formula, space group, case, functional, remark, result, expt.
HfS₂ (0001) on top of GeSe (100), -, -, r2SCAN+rVV10 with HSE06 band edges, -, valence band offset of HfS₂ with respect to GeSe -1.43 eV; conduction band offset of HfS₂ with respect to GeSe -0.917 eV, -
TiV₃O₉, Cc, -, PBEsol+DMFT at 600 K, -, relative DMFT spectral weight of the magnetic ions at the poorer gap edge (taken as 0 for no gap or a gap set by a wide band) 42 %, -
MgAgZn₂, Pmmn, -, DFT-r2SCAN, -, interband imaginary permittivity ε″ at 3 eV 9.5; interband imaginary permittivity ε″ at 5 eV 1.9, -
CaMgCu, P2₁/c, -, HISS, -, density of states within about 0.4 eV of the Fermi energy 0.455 states/eV per atom, -
sulvanite Cu₃NbS₄, -, hole carriers, r2SCAN with spin–orbit coupling, -, "Seebeck coefficient (1e+18 cm⁻³ doping, 300 K) 568 μV K⁻¹; Seebeck coefficient (1e+19 cm⁻³ doping, 300 K) 374 μV K⁻¹; Seebeck coefficient (1e+20 cm⁻³ doping, 300 K) 205 μV K⁻¹; Seebeck coefficient (1e+21 cm⁻³ doping, 300 K) 78 μV K⁻¹", -
β-SnF₂, -, -, DFT-r2SCAN, -, shear modulus μ 5.1 GPa; Young's modulus 13.6 GPa; Poisson's coefficient ν 0.33; mass density 4.75 g cm⁻³; bulk modulus B 11.4 GPa; universal elastic anisotropy (A_U) 7.2, "SnF2 (C2/c): density = 4.85 g/cm³ (293 K); SnF2 (monoclinic, C2/c): shear modulus = 12.06 GPa (single crystal, 293 K, Hill average of single-crystal constants, ultrasonic pulse), Poisson's ratio = 0.216 (single crystal, 293 K, Hill average of single-crystal constants, ultrasonic pulse), bulk modulus = 17.19 GPa (single crystal, 293 K, adiabatic, Hill average of single-crystal constants, ultrasonic pulse)"
Rh₃Sb₂As₂, P2₁/c, -, DFT-r2SCAN, -, product of resistivity and electron mean free path along the least favourable axis 25.9 ×10⁻¹⁶ Ω m², -
Al₂BAs₃, I-4m2, -, DFT-r2SCAN, -, calculated E_g 1.14 eV, -
NaUO₃, Pnma, -, r2SCAN+U, -, average on-site force constant of Na 41 N/m; average on-site force constant of U 471 N/m; average on-site force constant of O 136 N/m, -
Ba₂CuMn(P₂O₇)₂, P1, -, DFT-HSE06, -, calculated E_g 2.61 eV, -
LaIrAsO, P4/nmm, -, DFT-r2SCAN, -, elastic stiffness constant C11 230 GPa; elastic stiffness constant C12 90.5 GPa; elastic stiffness constant C13 74.2 GPa; elastic stiffness constant C33 126 GPa; elastic stiffness constant C44 51.7 GPa; elastic stiffness constant C66 93.6 GPa, -
H-LaBO₃, P2₁/m, hole carriers, r2SCAN with spin–orbit coupling, -, "Seebeck coefficient (1e+18 cm⁻³ doping, 900 K) 721 μV K⁻¹; Seebeck coefficient (1e+19 cm⁻³ doping, 900 K) 523 μV K⁻¹; Seebeck coefficient (1e+20 cm⁻³ doping, 900 K) 326 μV K⁻¹; Seebeck coefficient (1e+21 cm⁻³ doping, 900 K) 146 μV K⁻¹", -
HgNpCl₃, P-1, -, r2SCAN+rVV10, -, Np-projected spin moment magnitude from a calculation with spin-orbit coupling 3.52 μB, -
LiSi, P3m1, -, HSE06+D3(BJ), doubtful: it includes the strain energy of another functional's geometry, formation energy from the elements -0.12 eV/atom, "LiSi (I41/a): formation enthalpy = -36.61 kJ/mol, or -0.1897 eV/atom (powder, 298 K)"
Fr₂NaPuI₆, Fm-3m, -, r2SCAN+U, -, V_zz at the I nucleus 14.1 ×10²¹ V/m²; asymmetry parameter of the electric field gradient at I 0.04; I quadrupolar coupling magnitude 234 MHz; highest zero-field quadrupole resonance frequency of the I nuclei 70.1 MHz, -
TbIr₃B₂, P6/mmm, -, DFT-r2SCAN, -, terbium 5d occupation number per atom 2.1; normalized first moment of the occupied Tb 5d projected density of states about E_F -3.35 eV; iridium 5d occupation number per atom 7.8; normalized first moment of the occupied Ir 5d projected density of states about E_F -3.74 eV; boron 2p occupation number per atom 2.5; normalized first moment of the occupied B 2p projected density of states about E_F -5.08 eV, -
Nb₃GaN, Cmcm, -, DFT-r2SCAN, -, formation energy from the elements -0.81 eV/atom, -
VWMoRu, F-43m, -, DFT-r2SCAN, -, c44 114.9 GPa; VRH Poisson's ratio 0.312; longitudinal wave speed c_L in a polycrystal 6.019 km/s; shear sound speed (polycrystalline) 3.147 km/s; elastic-constant Debye temperature T_D 428.4 K, -
Tl4Nb2S11, P-1, -, DFT-PBEsol, -, formation energy from the elements -0.56 eV/atom, -
Ca₂Pd₆Sn, C2/m, -, DFT-r2SCAN, -, closest Pd–Sn contact distance 2.58 Å; closest Ca–Pd contact distance 3.00 Å, -
Sc5HfZn6, Cmmm, -, DFT-r2SCAN, -, μ_0M_s 0.063 T; spin polarization P at the Fermi energy 1 %, -
ZnRh₂Te₄, Fd-3m, -, r2SCAN+rVV10, -, zinc 3d occupation number per atom 10; occupied Zn 3d band center relative to the valence band maximum -7.72 eV; rhodium 4d occupation number per atom 8.3; occupied Rh 4d band center relative to the valence band maximum -2.93 eV; tellurium 5s occupation number per atom 1.8; occupied Te 5s band center relative to the valence band maximum -11.85 eV, -
MgPtIn, I4mm, -, SevenNet-l3i5 (machine-learned potential), -, lowest zone-centre optic mode frequency (negative when imaginary) 109.7 1/cm, -
Ca₂PdCuAl₄, Amm2, "neutral Ca vacancy (V_Ca) (next to 10 Al and 3 Pd), 32-atom cell, chemical potentials of the pure elements", SevenNet-0 (machine-learned potential), -, formation energy 1.96 eV, -
CsVOBr₂Cl₂, C2, -, DFT-r2SCAN, doubtful, direction-averaged optical dielectric constant 3.313; orientationally averaged refractive index in the long-wavelength limit 1.820, -
Ca₂FeIr₄Ge₃, P-4m2, -, DFT-r2SCAN, -, shear modulus μ 54.8 GPa; Young's modulus 147 GPa; Poisson's coefficient ν 0.34; mass density 10.5 g cm⁻³; bulk modulus B 150 GPa; universal elastic anisotropy (A_U) 0.14, -
LaCo₂Si, Cmcm, -, DFT-r2SCAN, -, width of the hyperbolic frequency range 0.00 eV; mean imaginary dielectric constant ε₂ due to interband transitions at wavelengths of 800 to 2500 nm 31, -
K₂PbO₃, P6₃/mcm, -, DFT-r2SCAN, -, root-mean-square displacement of K along one axis at 298 K 0.110 Å; root-mean-square displacement of Pb along one axis at 298 K 0.077 Å; root-mean-square displacement of O along one axis at 298 K 0.094 Å, -
ScSi4B18C, C2/m, -, r2SCAN with spin–orbit coupling, -, r2SCAN gap with SOC 1.12 eV, -
As₂Te₃, R3c, -, r2SCAN+D4, -, shear modulus μ 5 GPa; Young's modulus 14 GPa, -
LiNbIrTl, F-43m, -, DFT-HSE06, -, calculated E_g 1.36 eV, -
Rb₃CaGe₂Cl₉, P-3m1, -, r2SCAN+rVV10, -, V_zz at the Ca nucleus -0.054 ×10²¹ V/m²; asymmetry parameter of the electric field gradient at Ca 0.00; Ca quadrupolar coupling magnitude 0.054 MHz; highest zero-field quadrupole resonance frequency of the Ca nuclei 0.011 MHz; V_zz at the Ge nucleus 0.122 ×10²¹ V/m²; asymmetry parameter of the electric field gradient at Ge 0.00, -